DFT results

| crystal | symmetry | case | theory | remark | result | experiment |
|---|---|---|---|---|---|---|
| CuCd2ZnS4 | I-42m | - | r2SCANh | - | calculated minimum vertical gap between the valence and conduction bands 0.82 eV; calculated density 4.59 g cm⁻³; energy above the convex hull of competing phases 80 meV atom⁻¹ | - |
| monoclinic KBaYSi2O7 | P2_1/c, monoclinic | Zr_Y center | r2SCAN with HSE06 band edges | - | ZPL (h⁺ capture at q = 0) 5.66 eV; ⟨ħω⟩ (h⁺ capture, initial q = 0) 76 meV; free-to-bound emission peak (radiative hole capture, initial q = 0) 4.36 eV | - |
| orthorhombic Ti4Mn2Rh4Au2Al3Ga | Fmm2, orthorhombic | under uniaxial strain of +3% in the [010] direction, other dimensions fixed | HSE06 hybrid DFT | - | calculated band gap 0.00 eV | - |
| tetragonal YNi9In2 | P4/mbm, tetragonal | - | PBEsol+DMFT at 600 K with a fixed double counting, paramagnetic | - | DMFT-calculated electronic gap of the paramagnet 0.0 eV; m*/m_band (DMFT) 1.68; electronic specific heat coefficient γ per formula unit from dynamical mean-field theory 53.1 mJ/(mol K²); largest equal-time local moment ⟨m_z²⟩^(1/2) from dynamical mean-field theory (DMFT) 1.02 Bohr magnetons; maximum persistent local magnetic moment along one axis in the paramagnetic state (DMFT) 0.20 Bohr magnetons | - |
| cubic CaF2 | Fm-3m, cubic | Cu_i center | r2SCAN with HSE06 band edges | - | (3+/2+) charge transition level below the CBM 9.24 eV; (2+/+) charge transition level above the VBM 3.00 eV; (2+/+) charge transition level below the CBM 6.45 eV; (+/0) charge transition level above the VBM 7.36 eV; (+/0) charge transition level below the CBM 2.09 eV | - |
| monoclinic BaAgRu2O8 | C2/m, monoclinic | - | r2SCAN meta-GGA | - | EFG tensor eigenvalue V_zz for Ag -3.42 ×10²¹ V/m²; η of the EFG at Ag 0.33; EFG tensor eigenvalue V_zz for Ba -18.8 ×10²¹ V/m²; η of the EFG at Ba 0.12; magnitude of the Ba quadrupole coupling constant 107 MHz; highest pure quadrupole resonance frequency of barium 53.7 MHz | - |
| HgBe3S2Se2 | Pmm2 | -0.8% biaxial strain in the (001) plane | r2SCAN meta-GGA | - | V/N 18.1 Å³/atom | - |
| tetragonal Y4HfCo5 | P4/mmm, tetragonal | - | r2SCAN meta-GGA | - | ħω_p 2.75 eV; rms band velocity at the Fermi level 3.59 ×10⁵ m/s; electrical resistivity times electron MFP 24.9 ×10⁻¹⁶ Ω m²; minimum plasma frequency 1.83 eV; plasma frequency along the direction where it is highest 3.11 eV; best-axis ρλ 19.5 ×10⁻¹⁶ Ω m² | - |
| orthorhombic BiInS3 | Pnma, orthorhombic | H_i center | HSE06 hybrid DFT | - | (+/0) charge transition level above the VBM 2.13 eV; (+/0) charge transition level below the CBM 0.04 eV | - |
| La3Pt4In4 | Immm | - | r2SCAN meta-GGA | - | average Bader volume of La 21.9 Å³; average Bader volume of Pt 27.6 Å³; average Bader volume of In 20.2 Å³ | - |
| triclinic Be2SnSiPAs3 | P1, triclinic | - | HSE06 hybrid DFT | - | calculated smallest valence-to-conduction band gap at the same k-point 1.683 eV | - |
| orthorhombic Ta3PtN | Cmcm, orthorhombic | - | r2SCAN meta-GGA | - | mean atoms-in-molecules (AIM) charge on Ta 1.29 e; mean atoms-in-molecules (AIM) charge on Pt -1.96 e; mean atoms-in-molecules (AIM) charge on N -1.91 e | - |
| monoclinic Cs3TlCl6 | P2_1/c, monoclinic | - | r2SCAN+rVV10 | - | mean atoms-in-molecules (AIM) charge on Cs 0.87 e; mean atoms-in-molecules (AIM) charge on Tl 1.41 e; mean atoms-in-molecules (AIM) charge on Cl -0.67 e | - |
| monoclinic Cs3Rb3ZnCoO5 | Cm, monoclinic | - | HSE06 hybrid DFT | - | calculated minimum vertical gap between the valence and conduction bands 2.72 eV | - |
| tetragonal RbTlCaCl4 | I4mm, tetragonal | - | r2SCAN+rVV10 | - | nearest-neighbour bond length d(Ca–Cl) 2.63 Å; nearest-neighbour bond length d(Tl–Cl) 3.00 Å; nearest-neighbour bond length d(Rb–Cl) 3.13 Å | - |
| CoCuAl2 | Imm2 | - | PET-OMat-S (machine-learned potential) | - | bulk modulus K 139 GPa | - |
| amorphous Sn49Zn26In25 oxide | - | - | r2SCAN+rVV10 | a learned potential made the glass; this method failed its lab check; its conductivities tend to be low | κ_AF at 600 K 0.890 W/m·K | - |
| orthorhombic BaEu2NiO5 | Immm, orthorhombic | - | MACE-MPA-0 (machine-learned potential) | - | V/N 14.6 Å³/atom | volume = 14.24 Å³/atom (diffraction) |
| monoclinic Sc3BiPO | P2_1/m, monoclinic | - | r2SCAN meta-GGA | - | absorption cross section per unit volume of a small sphere in water from 400 to 700 nm 12 μm²/μm³; absorption cross section per unit volume of a small sphere in water from 700 to 1350 nm 6.5 μm²/μm³ | - |
| hexagonal SrCuZn | P-6m2, hexagonal | - | r2SCAN meta-GGA | - | (ρλ)_max (worst transport axis) 16.8 ×10⁻¹⁶ Ω m² | - |
| orthorhombic CaSbO2Cl | Cmcm, orthorhombic | - | r2SCAN meta-GGA | - | nearest-neighbour bond length d(Sb–O) 2.08 Å; nearest-neighbour bond length d(Ca–O) 2.38 Å; nearest-neighbour bond length d(Ca–Cl) 3.09 Å | - |
| LaGdV2O8 | I-4m2 | - | HSE06 hybrid DFT | - | calculated minimum vertical gap between the valence and conduction bands 4.51 eV | - |
| hexagonal Y3Mg3CuZnGa | P-6, hexagonal | - | r2SCAN meta-GGA | - | reflectance at a wavelength of 450 nm 54 %; reflectance at a wavelength of 550 nm 65 %; reflectance at a wavelength of 633 nm 60 %; reflectance at a wavelength of 650 nm 60 % | - |
| tetragonal Ag2InGaTe4 | I-42m, tetragonal | conduction-band electrons | r2SCAN+SOC | The undoped crystal's own electrons and holes change the coefficient by 10 μV/K or more up to 10¹⁹ per cm³ at 600 K and up to 10¹⁹ at 900 K, and the second set's often at heavier doping and lower temperature too. Those values hang on the gap, and on giving electrons and holes the same relaxation time. r2SCAN usually makes a gap too narrow. HSE06 gives these bands a gap of 0.43 eV | Seebeck coefficient α for a doping density of 1e+18/cm³ at 900 K -118 μV/K; Seebeck coefficient α for a doping density of 1e+19/cm³ at 900 K -166 μV/K; Seebeck coefficient α for a doping density of 1e+20/cm³ at 900 K -142 μV/K | - |
| monoclinic AgFe2F8 | C2/m, monoclinic | - | r2SCAN+U | - | magnetization M 0.00 μ_B/atom | - |
| La3Mg | C2/m | - | r2SCAN meta-GGA | - | absorption cross section per unit volume of a small sphere in water from 400 to 700 nm 16 μm²/μm³; absorption cross section per unit volume of a small sphere in water from 700 to 1350 nm 3.4 μm²/μm³ | - |
| monoclinic Co3NiAs4 | Pm, monoclinic | - | r2SCAN+SOC | - | magnetic hardness parameter κ 2.16; upper bound on (BH)_max 9 kJ/m³; spin contribution to the magnetization 0.21 T | - |
| orthorhombic Bi3AsS6 | Cmc2_1, orthorhombic | conduction-band electrons | r2SCAN+SOC | The undoped crystal's own electrons and holes change the coefficient by 10 μV/K or more up to 10¹⁸ per cm³ at 900 K, and the second set's often at heavier doping and lower temperature too. Those values hang on the gap, and on giving electrons and holes the same relaxation time. r2SCAN usually makes a gap too narrow. HSE06 gives these bands a gap of 1.38 eV | Seebeck coefficient α for a doping density of 1e+18/cm³ at 600 K -688 μV/K; Seebeck coefficient α for a doping density of 1e+19/cm³ at 600 K -490 μV/K; Seebeck coefficient α for a doping density of 1e+20/cm³ at 600 K -291 μV/K; Seebeck coefficient α for a doping density of 1e+21/cm³ at 600 K -93 μV/K | - |
| BaRu2Ge2 | Fddd | - | r2SCAN meta-GGA | - | absorptive part of the interband relative permittivity at 0.5 eV 37; absorptive part of the interband relative permittivity at 0.75 eV 29; absorptive part of the interband relative permittivity at 1 eV 25; absorptive part of the interband relative permittivity at 1.25 eV 18; absorptive part of the interband relative permittivity at 1.5 eV 15; absorptive part of the interband relative permittivity at 2 eV 17 | - |
| monoclinic CaLaAgTe3 | P2_1/m, monoclinic | F_Te center, site 2e, (x, y, z) = (0.58, 0.25, 0.34), μ limit with the lowest defect E_form | r2SCAN+rVV10 with HSE06 band edges | - | E_f(q = +1, E_F = E_VBM) 1.18 eV; E_f(q = 0, E_F = E_VBM) 2.41 eV | - |
| HfZrAs | P-62m | - | r2SCAN meta-GGA | - | average Bader volume of Hf 17.2 Å³; average Bader volume of Zr 17.1 Å³; average Bader volume of As 23.9 Å³ | - |
| Ta3CrGa2C2 | P3m1 | - | r2SCAN meta-GGA | - | largest sphere-integrated spin magnetic moment 2.06 Bohr magnetons | - |